Calculated properties

With r²SCAN, we obtain for Ti2LaBaO5 (No. 123) a resistivity at 300 K of 52.4 μΩ cm.
Calculations on WVCN (No. 6) with r²SCAN (remark: doubtful) yield a resistivity at 300 K of 19.9 μΩ cm.
Calculations on W7Ta (No. 123) with r²SCAN yield a resistivity at 300 K of 5.4 μΩ cm.
With GGA-PBEsol, we obtain for YLaAg (No. 63) (in the MgLaY lattice) a resistivity at 300 K of 95.7 μΩ cm.
With r²SCAN, we obtain for Ga2Sc (No. 74) a resistivity at 300 K of 26.0 μΩ cm.
Calculations on TiMo6 (R-3m) (on the lattice of VMo6) with GGA-PBEsol yield a resistivity at 300 K of 6.0 μΩ cm.
With r²SCAN, we obtain for Ni3C (R-3c) a resistivity at 300 K of 28.0 μΩ cm.
With r²SCAN, we obtain for W3Ta2CN4 (No. 156) a resistivity at 300 K of 56.8 μΩ cm.
With PBEsol+SOC, we obtain for ordered W0.25Mo0.75 (No. 166) a resistivity at 300 K of 5.7 μΩ cm.
Calculations on Ca2PdPt2 (Immm) with PBEsol+SOC yield a resistivity at 300 K of 17.0 μΩ cm.
Calculations on LaOsGe3 (I4mm) with PBEsol+SOC yield a resistivity at 300 K of 33.0 μΩ cm.
Calculations on PtMn3 (No. 115) with GGA-PBEsol yield a resistivity at 300 K of 89.0 μΩ cm. As measured, PtMn3 (cubic L1_2, Pm-3m) has a resistivity of 65 μΩ cm (single crystal, 300 K, electrical transport).
With r²SCAN, we obtain for Mg (Im-3m) a resistivity at 300 K of 6.4 μΩ cm. As measured, Mg (P63/mmc) has a resistivity of 4.4 μΩ cm (293 K).
With r²SCAN, we obtain for Cu4RuY5 (No. 123) a resistivity at 300 K of 26.0 μΩ cm.
Calculations on TaHfCN (No. 51) with r²SCAN yield a resistivity at 300 K of 32.7 μΩ cm.
With r²SCAN, we obtain for ordered Nb0.5Ta0.5 (No. 65) (in the NbMo lattice) a resistivity at 300 K of 13.7 μΩ cm. In experiments on unstrained Nb0.5Ta0.5 (alloy, Im-3m), the resistivity is 16.66 μΩ cm (300 K, drawn wire).